Calculated properties

* KZnP in P6̄m2, on the lattice of KZnAs: HSE06@PBE calculated band-gap energy 1.41 eV
* BeHBO₃ in Cc: HSE06 hybrid DFT calculated band-gap energy 8.57 eV
* K₂Ag in P6/mmm: r2SCAN meta-GGA calculated band-gap energy 0.00 eV
* NaNbF₆ (sodium hexafluoroniobate) in R3̄: GW (G0W0@r²SCAN) calculated band-gap energy 10.43 eV
* SrAlSiH in P3m1: evGW0 calculated band-gap energy 1.25 eV; vs experiment: band gap = 0.63 eV (powder, optical absorption)
* 2H-silicon, +3% biaxial strain in the (10-10) plane, other dimensions held: DFT (PBEsol) (remark: doubtful: the gap is so narrow that the bands may be crossed or inverted) calculated band-gap energy 0.13 eV; vs experiment: unstrained Si (4-layer polytype, P63/mmc): band gap = 1.2 eV (optical transmission)
* KTaO₃ (potassium tantalate) in Ima2: HSE06 hybrid DFT calculated band-gap energy 5.31 eV; vs experiment: KTaO3 (Pm-3m): band gap = 3.6 eV (n-type)
* Cs₃KI₄ in Pm3̄m: r²SCAN+rVV10 calculated band-gap energy 4.32 eV
* YMn₃O₆ in C2/m: r²SCAN+U+rVV10 calculated band-gap energy 1.98 eV
* CsRb₂KS₄ in P31m: GW (G0W0@HSE06) calculated band-gap energy 4.27 eV
* Rb₂YbF₄ in Cmce: HSE06 hybrid DFT calculated band-gap energy 0.77 eV
* NiSi₂ (nickel disilicide) in Fm3̄m, at 8 GPa: DFT (PBEsol) calculated band-gap energy 0.00 eV
* Li₂Zn₃Si in P6₃/mmc: DFT (PBE) calculated band-gap energy 0.00 eV
* Al6P3AsSb2 in Pm, on the lattice of Ga6P3AsSb2: DFT (PBEsol) calculated band-gap energy 0.53 eV
* Th₂SnC₆ in P3̄m1: r2SCAN meta-GGA calculated band-gap energy 0.00 eV
* Cs2HgSnS4 in I-42m: r²SCAN+rVV10 calculated band-gap energy 2.25 eV
* SrNbO₂N (strontium niobium oxynitride) in I4cm: HSE06 hybrid DFT calculated band-gap energy 2.66 eV; vs experiment: SrNbO2N (phase not stated): band gap = 1.8 eV
* stishovite (SiO2) in P42/mnm, +2% uniaxial strain along [100], other dimensions held: RPBE+D3 calculated band-gap energy 4.92 eV; vs experiment: unstrained SiO2 (P42/mnm): optical gap = 8.75 eV (single crystal, 290 K, optical absorption threshold)
* rock-salt rubidium iodide: r²SCAN+D4 calculated band-gap energy 4.48 eV; vs experiment: band gap = 6.1 eV (rocksalt)
* Cs₂AgLaCl₆ in Fm3̄m: DD-r²SCANH with spin-orbit coupling calculated band-gap energy 6.87 eV
* Zr₂TaNbN₄ in P6̄m2: DFT (PBE) calculated band-gap energy 0.00 eV
* Sb₂FeAlO₆ in C2/m: PW91 calculated band-gap energy 0.00 eV
* SnGeOF₂ in C2/m: HSE06 hybrid DFT calculated band-gap energy 3.50 eV
* PbBrCl in P4/nmm: r2SCAN meta-GGA calculated band-gap energy 3.65 eV